formula, source, unit cell volume
"Al2CdS4 (I-4, Z = 2, diffraction)", experimental, "319.5 Å³, or 22.82 Å³ per atom"
"TiCu (δ, L1_0, P4/mmm, 2 atoms per cell)", experimental, "28.16 Å³, or 14.08 Å³ per atom"
"Rb3PdF5 (Rb3PdF5 type, P4/mbm, 18 atoms per cell)", experimental, "362.2 Å³, or 20.12 Å³ per atom"
"SmFe4P12 (filled skutterudite, Im-3, Z = 2)", experimental, "475.1 Å³, or 13.97 Å³ per atom"
"Na2CaZrSi2O7F2 (P21/c, 60 atoms per cell, diffraction)", experimental, "766.7 Å³, or 12.78 Å³ per atom"
"Sr2RuO4 (I4/mmm, 14 atoms per cell, diffraction)", experimental, "192.6 Å³, or 13.75 Å³ per atom"
"Hf3AlC2 (P63/mmc, 12 atoms per cell)", experimental, "183.2 Å³, or 15.26 Å³ per atom"
"C5H11O5NS (P-1, Z = 2, 115 K, diffraction)", experimental, "404.7 Å³, or 8.80 Å³ per atom"
"La(HO)3 (P63/m, 14 atoms per cell, X-ray diffraction)", experimental, "143.1 Å³, or 10.22 Å³ per atom"
"ZnP4 (P41212, Z = 4)", experimental, "365.7 Å³, or 18.29 Å³ per atom"
"SrGdCuSe3 (Pnma, 24 atoms per cell)", experimental, "592 Å³, or 24.67 Å³ per atom"
"NiSbS (P213, Z = 4, diffraction)", experimental, "203.4 Å³, or 16.95 Å³ per atom"
"K2Ti(IO3)6 (R-3, hexagonal axes, 81 atoms per cell, X-ray diffraction)", experimental, "1249 Å³, or 15.42 Å³ per atom"
"GeBi6Te10 (trigonal, R-3m, hexagonal axes, Z = 3, XRD)", experimental, "1676 Å³, or 32.85 Å³ per atom"
"Cu7S4 (Pnma, 44 atoms per cell, diffraction)", experimental, "681.1 Å³, or 15.48 Å³ per atom"
"TiFe2 (MgZn2 type, P63/mmc, 12 atoms per cell, 69.5 at% Fe)", experimental, "154.9 Å³, or 12.91 Å³ per atom"
"C7H10N2O5 (P21, 48 atoms per cell, 110 K, diffraction)", experimental, "407 Å³, or 8.48 Å³ per atom"
"U2Pt2In (tetragonal Zr3Al2-type, P42/mnm, Z = 4, single crystal, x-ray diffraction)", experimental, "436.3 Å³, or 21.81 Å³ per atom"
"Sc2TeSe2O10 (P21/c, 60 atoms per cell, 298 K, diffraction)", experimental, "878.2 Å³, or 14.64 Å³ per atom"
"AgC3O2NH (P43, Z = 8, 293 K, diffraction)", experimental, "705.7 Å³, or 11.03 Å³ per atom"
"TlTeF5 (Pnma, Z = 4, diffraction)", experimental, "501.9 Å³, or 17.93 Å³ per atom"
"SnO (romarchite, P4/nmm, 4 atoms per cell)", experimental, "69.38 Å³, or 17.34 Å³ per atom"
"Na2TiFeP3O12 (P213, Z = 4, diffraction)", experimental, "951.9 Å³, or 12.52 Å³ per atom"
"BeO (β, P42/mnm, Z = 4, high-temperature phase, prepared at 2100 C, X-ray diffraction)", experimental, "61.82 Å³, or 7.73 Å³ per atom"